Simulation summary

When V3Rh2Pt3 (No. 71) is calculated with r²SCAN, the N_3d(EF) of V in states/(eV·V atom) is 0.98, the N_4d(EF) of Rh in states/(eV·Rh atom) is 0.46 and the N_5d(EF) of Pt in states/(eV·Pt atom) is 0.27.
We ran r²SCAN on BaAm(PO4)2 (No. 15) and found that its E_VBM − E_VBM(opposite spin) is 0.48 eV and its absolute difference between majority- and minority-spin CBM energies is 2.08 eV.
We ran r2SCAN+rVV10 on Y3Se2 (No. 166) and found that its average net Bader charge per Y atom is 1.08 e and its average net Bader charge per Se atom is -1.62 e.
When MgZr3Tc2 (P4/mmm) is calculated with r²SCAN, the B0 is 101 GPa.
We ran r2SCAN + SOC on electrons in Cu2BeSnSe4 (I-4) (remark: The undoped crystal's own electrons and holes change the coefficient by 10 μV/K or more up to 10¹⁸ per cm³ at 600 K and up to 10¹⁹ at 900 K, and the second set's often at heavier doping and lower temperature too. Those values hang on the gap, and on giving electrons and holes the same relaxation time. r2SCAN usually makes a gap too narrow. HSE06 gives these bands a gap of 1.12 eV) and found that its max. power factor/τ (T = 300 K) is 4.9 ×10¹⁰ W/(m K² s), its max. power factor/τ (T = 600 K) is 14 ×10¹⁰ W/(m K² s) and its max. power factor/τ (T = 900 K) is 25 ×10¹⁰ W/(m K² s).
We ran r²SCAN on V2FeNi9 (P4/mmm) and found that its abs. cross section per particle volume (small sphere in water, 400–700 nm) is 8.3 μm²/μm³ and its abs. cross section per particle volume (small sphere in water, 700–1350 nm) is 2.3 μm²/μm³.
We ran GGA-PBEsol on MgHfO3 (No. 63) and found that its electron band mass is 0.75 m₀.
When CrZnAl2 (I-4m2) is calculated with r²SCAN, the ρλ product along the least favorable axis is 26.9 ×10⁻¹⁶ Ω m².
We ran r²SCAN on Mg2CoZn (No. 44) and found that its average net Bader charge per Mg atom is 1.51 e, its average net Bader charge per Co atom is -1.70 e and its average net Bader charge per Zn atom is -1.32 e.
When TiNi7 (No. 187) is calculated with r²SCAN, the ρλ product along the least favorable axis is 10.9 ×10⁻¹⁶ Ω m² and the transport spin polarization is 3 %.
We ran AM05+U on Sr2ZrTiO6 (No. 123) and found that its theoretical bandgap is 2.14 eV.
We ran r²SCAN on MgIn2SnO6 (No. 146) and found that its elastic constant C15 is -2.8 GPa.
When C22H32Cl2Cu2N6O10 (No. 2) is calculated with r2SCAN+rVV10, the cell volume per atom is 8.7 Å^3/atom.
When HfCuGeAs (No. 129) is calculated with r²SCAN, the modulus of rigidity is 75 GPa and the Young's modulus is 188 GPa.
We ran r²SCAN on Y12Pd5In (No. 71) and found that its E_f is -0.61 eV atom⁻¹.
We ran r²SCAN on Sr2FeReO6 (I4/m) and found that its net magnetization is 0.30 Bohr magnetons per atom. Experimentally, it has a saturation moment per atom of 0.323 μB (polycrystal, 4 K, extraction magnetometry at 30 T).